FeB-type LaSi by DFT (r2SCAN) => molar heat capacity at constant volume at 50 K 15.4 J/(mol K), molar heat capacity at constant volume at 100 K 31.6 J/(mol K), molar heat capacity at constant volume at 200 K 43.6 J/(mol K), molar heat capacity at constant volume at 298 K 46.8 J/(mol K), molar heat capacity at constant volume at 600 K 49.0 J/(mol K), molar heat capacity at constant volume at 1000 K 49.6 J/(mol K)
Mg3La4Co2 (space group P2/m), (110) surface, 6.6 Å film by PBEsol+DMFT => Sommerfeld parameter γ 22.311 mJ/(mol K²)
NbMo₂O₆ (space group P4₂/mnm), -1.5% biaxial strain in the (100) plane by PBEsol+DMFT => Sommerfeld parameter γ 9.801 mJ/(mol K²)
TaCo₃ (space group R3̄m) by PBEsol+DMFT => Sommerfeld parameter γ 10.912 mJ/(mol K²)
WMo₃Te₂Se₆ (space group P3m1) by r2SCAN+rVV10 => entropy of lattice vibrations at 50 K 32 J/(mol K), entropy of lattice vibrations at 100 K 114 J/(mol K), entropy of lattice vibrations at 200 K 264 J/(mol K), entropy of lattice vibrations at 298 K 371 J/(mol K), entropy of lattice vibrations at 600 K 571 J/(mol K), entropy of lattice vibrations at 1000 K 722 J/(mol K)
LaIn₂ (space group Imma) by DFT (r2SCAN) => energy above the ground-state hull 0.0 meV per atom, E_coh 3.58 eV/atom, DOS at the Fermi level 0.43 per eV per atom, band value of the electronic specific heat coefficient 3.06 mJ/(mol K²), density ρ 7.17 g/cm3
Ir₂PtNiSi₄ (space group Amm2) by PBEsol+DMFT => Sommerfeld parameter γ 5.904 mJ/(mol K²)
MgNi₆Ga₅ (space group Cmmm) by DFT (r2SCAN) => energy above the ground-state hull 26 meV per atom, E_coh 4.01 eV/atom, DOS at the Fermi level 0.43 per eV per atom, band value of the electronic specific heat coefficient 12.1 mJ/(mol K²), density ρ 8.26 g/cm3
Mg₃Pd₄Bi (space group R3̄m) by DFT (r2SCAN) => energy above the ground-state hull 29 meV per atom, E_coh 3.56 eV/atom, DOS at the Fermi level 0.28 per eV per atom, band value of the electronic specific heat coefficient 5.36 mJ/(mol K²), density ρ 8.62 g/cm3, ΔHf (incl. SOC) -0.557 eV/atom
CoPd (space group Pmma), -3% biaxial strain in the (001) plane by PBEsol+DMFT => Sommerfeld parameter γ 72.16 mJ/(mol K²)
CoAl₃ (space group Pnma) by DFT (r2SCAN) => molar heat capacity at constant volume at 50 K 10.4 J/(mol K), molar heat capacity at constant volume at 100 K 38.8 J/(mol K), molar heat capacity at constant volume at 200 K 74.0 J/(mol K), molar heat capacity at constant volume at 298 K 86.8 J/(mol K), molar heat capacity at constant volume at 600 K 96.4 J/(mol K), molar heat capacity at constant volume at 1000 K 98.4 J/(mol K)
NbPd₂Pt (space group P4/mmm) by PBEsol+DMFT => Sommerfeld parameter γ 16.220 mJ/(mol K²)
Ag₂HfO₃ (space group P6₃) by PET-MAD, harmonic, on a structure that the potential relaxed and DFT didn't => upper-to-lower edge frequency ratio of the lowest phonon band gap (machine-learning potential, 1 if no gap) 1.06, zero-point vibrational energy (ZPVE) from a machine-learning interatomic potential 51.6 meV per atom, vibrational entropy at 298 K by a learned potential 175.8 J/(mol K)
LuNiSi (space group I4₁md) by PBEsol+DMFT => Sommerfeld parameter γ 4.623 mJ/(mol K²)
a-Ni₆₅Ta₃₀B₅ (at.%) by DFT (r2SCAN) (remark: a learned potential made the glass; some cells are partly ordered) => DOS at the Fermi level 0.74 per eV per atom, bare Sommerfeld coefficient 2.0 ×10⁻⁴ k_B/K per atom
BaAgAuGeSe₄ (space group C2) by r2SCAN+rVV10 => molar heat capacity at constant volume at 50 K 97.6 J/(mol K), molar heat capacity at constant volume at 100 K 150.4 J/(mol K), molar heat capacity at constant volume at 200 K 183.2 J/(mol K), molar heat capacity at constant volume at 298 K 192.0 J/(mol K), molar heat capacity at constant volume at 600 K 197.6 J/(mol K), molar heat capacity at constant volume at 1000 K 199.2 J/(mol K)
Rb₂TiTeO₆ (space group R3) by DFT (r2SCAN) => molar heat capacity at constant volume at 50 K 46 J/(mol K), molar heat capacity at constant volume at 100 K 93 J/(mol K), molar heat capacity at constant volume at 200 K 157 J/(mol K), molar heat capacity at constant volume at 298 K 193 J/(mol K), molar heat capacity at constant volume at 600 K 232 J/(mol K), molar heat capacity at constant volume at 1000 K 243 J/(mol K)
UB₄O₈ (space group C2/c) by r2SCAN+U => entropy of lattice vibrations at 50 K 8 J/(mol K), entropy of lattice vibrations at 100 K 27 J/(mol K), entropy of lattice vibrations at 200 K 81 J/(mol K), entropy of lattice vibrations at 298 K 135 J/(mol K), entropy of lattice vibrations at 600 K 289 J/(mol K), entropy of lattice vibrations at 1000 K 433 J/(mol K)
La₃Pt₄ (space group R3̄) by r2SCAN with the coupling to phonons => Sommerfeld constant γ from r2SCAN 12.33 mJ/(mol K²) [measured: Sommerfeld coefficient 15.47 mJ/(mol K²) (with under 20% LaPt₂ impurity, up to 2 K, by relaxation calorimetry, on a polycrystal)]
Ca₅Ag₂Au (space group I4/mcm) by DFT (r2SCAN) => energy above the ground-state hull 16 meV per atom, E_coh 2.84 eV/atom, DOS at the Fermi level 0.64 per eV per atom, band value of the electronic specific heat coefficient 12.00 mJ/(mol K²), density ρ 4.44 g/cm3, ΔHf (incl. SOC) -0.402 eV/atom
LaZrCo₂Ge₂ (space group P3̄m1) by PBEsol+DMFT => Sommerfeld parameter γ 12.288 mJ/(mol K²)
CoGeTe₃ (space group R3̄) by r2SCAN+rVV10 => entropy of lattice vibrations at 50 K 25.5 J/(mol K), entropy of lattice vibrations at 100 K 70.5 J/(mol K), entropy of lattice vibrations at 200 K 140.0 J/(mol K), entropy of lattice vibrations at 298 K 186.0 J/(mol K), entropy of lattice vibrations at 600 K 270.5 J/(mol K), entropy of lattice vibrations at 1000 K 334.0 J/(mol K)
Co2Ir6Ga (space group P42/mnm) by DFT (r2SCAN) => energy above the ground-state hull 65 meV per atom, E_coh 6.15 eV/atom, DOS at the Fermi level 0.80 per eV per atom, band value of the electronic specific heat coefficient 16.92 mJ/(mol K²), density ρ 18.16 g/cm3, ΔHf (incl. SOC) -0.037 eV/atom
Y₃NiLiCuAl₃ (space group P6̄2c) by PBEsol+DMFT => Sommerfeld parameter γ 17.073 mJ/(mol K²)